DFT results

YScGaN3 in No. 156 by PBEsol → low-frequency dielectric constant 50.6
VTaN2 in Imm2 by PET-OMat-S (machine-learned potential) → V/N 9.9 Å³ per atom
PtSiS in No. 29, temperature: 300, mass of: Si, mass: 72.6 by Boltzmann equation in r²SCAN, with Si's mass set to 72.6 → r2SCAN Boltzmann-transport lattice thermal conductivity κ_lat at 300 K, averaged over x, y and z, with the mass of one element artificially changed 25.28 W/mK, largest principal value of the r2SCAN BTE lattice thermal conductivity tensor at 300 K with the mass of one element artificially altered 29.47 W/mK, lowest directional κL at 300 K (r2SCAN, phonon BTE, mass of one element altered) 19.11 W/mK, ratio of κph along the most conductive direction to that along the least conductive at 300 K with one element assigned a different mass (Boltzmann transport, r²SCAN meta-GGA) 1.54, direction-averaged κL at 300 K without isotope scattering (r2SCAN phonon BTE, modified atomic mass for one element) 25.83 W/mK, average phonon linewidth-to-frequency ratio at 300 K from the r2SCAN Boltzmann transport equation with the mass of one element modified 0.3 %
NaPdGa in P4/nmm by r²SCAN+rVV10 → magnetic moment per atom 0.00 μB/atom
ZnTe in F-43m, +2.4% biaxial strain in the (001) plane, other dimensions held by PET-OMat-S (machine-learned potential) → strain energy Es 8.914 meV per atom, average in-plane normal stress (+ tensile, − compressive) 1.980 GPa
Ca2AlNbO6 in No. 14 by r²SCAN → V/N 11.1 Å³ per atom
CuAuSe4 in No. 11 by r²SCAN → density 7.06 g/cm^3, signed distance to the hull of all other phases (positive above) -6 meV per atom, atomisation energy per atom 3.02 eV atom⁻¹
CaPtTe in No. 216 by PBE → V/N 24.9 Å³ per atom
NiVTe4 in No. 11, uniaxial strain ∥ [010]: +2.4% by MACE-MPA-0 (machine-learned potential) → strain energy Es 1.494 meV per atom, uniaxial stress (tension positive) 0.811 GPa
WBe2C2 in No. 164 by r²SCAN → density 9.25 g/cm^3, signed distance to the hull of all other phases (positive above) 83 meV per atom, atomisation energy per atom 6.32 eV atom⁻¹, DOS at EF 0.05 per eV per atom
rock salt barium monoselenide, +2% (001) biaxial strain, out-of-plane dimension fixed by PBE → calculated min. direct gap 2.457 eV; vs measured: unstrained BaSe (NaCl type, Fm-3m): smallest direct gap = 3.66 eV (single crystal, 2 K, direct gap at X point)
Zr2NiRh5B in No. 107 by r²SCAN → calculated bandgap 0.00 eV
In2ZrBr6 in P4/mnc by r²SCAN+rVV10 → V/N 31.4 Å³ per atom
Li3Ni5Si2 in No. 166 by r²SCAN → magnetic moment per atom 0.14 μB/atom
NiPd in No. 187 by PBEsol → magnetic moment per atom 0.52 μB/atom
SrSi2 (strontium disilicide) in No. 164 by WC → V/N 23.1 Å³ per atom; vs measured: SrSi2 (P4332): volume = 23.26 Å³/atom (diffraction)
Y2BiO4Cl in No. 123 by HSE06+D3 → calculated bandgap 1.91 eV
hcp elemental sodium by r²SCAN → K0 8 GPa; vs measured: Na (Im-3m): bulk modulus = 6.42 GPa
KAlSi in F-43m by PET-OMat-S (machine-learned potential) → lowest optical-branch frequency at the BZ center (negative for an imaginary mode) 212.1 1/cm
NaMn2InS4 in No. 164, element: Mn by r²SCAN+U+V (U and V by linear response) → largest magnetic moment on any atom calculated with r2SCAN+U+V 4.37 μ_B
Nb6AlSn in No. 200 by r²SCAN (remark: the magnetic order is undecided) → magnetic moment per atom 0.16 μB/atom
Bi2Te3 (dibismuth tritelluride), freestanding sheet, bilayer, 180° twist, Te on top of Te by PBE+D3(BJ) → interlayer binding energy of the bilayer 0.223 J m-2
ZnSb6O13 in No. 146 by r²SCAN → density 5.89 g/cm^3, signed distance to the hull of all other phases (positive above) 65 meV per atom, atomisation energy per atom 4.14 eV atom⁻¹
ordered MoSe1.5S0.5 in No. 156, gap: HSE06, wavelength: 589, thickness: 500 by r²SCAN+rVV10 with independent particles and HSE06's gap, at long wavelengths → independent-particle refractive index in the long-wavelength limit 3.59, Δn(ω→0) in the IPA 0.769
Si grown at 550 °C and doped with Ga to 10^20.3 cm⁻³ by VASP (PBEsol with hybrid band edges) → log10 of the free hole concentration p in cm⁻³ 20.19, log10 of the compensating charge density in e/cm³ 19.19, chemical-potential supersaturation 0.653 eV
luzonite-type In3GaAs4 in P-43m, neutral As vacancy, 32-atom cell, from the pure elements by MACE-MPA-0 (machine-learned potential) → E_form 1.94 eV
AlTeBr3Cl4 in No. 186 by r²SCAN+D4 → density 2.78 g/cm^3
CaP in P-62m by r²SCAN → V/N 24.1 Å³ per atom
hexagonal close-packed yttrium by PBEsol → length of lattice vector a 3.598 Å, unit-cell parameter c 5.562 Å, density 4.735 g/cm^3, average nearest-neighbor distance 3.471 Å; vs measured: a = 3.67 Å (hcp, 99.5% pure), density = 4.47 g/cm³
Nb3Mo in No. 65 by r²SCAN → density 8.97 g/cm^3, atomisation energy per atom 6.27 eV atom⁻¹, DOS at EF 0.95 per eV per atom
BaBeF4 (barium beryllium fluoride) in No. 88 by r²SCAN → enthalpy of formation -3.90 eV atom⁻¹
RaAl6Ge2 in No. 139 by r²SCAN → enthalpy of formation -0.17 eV atom⁻¹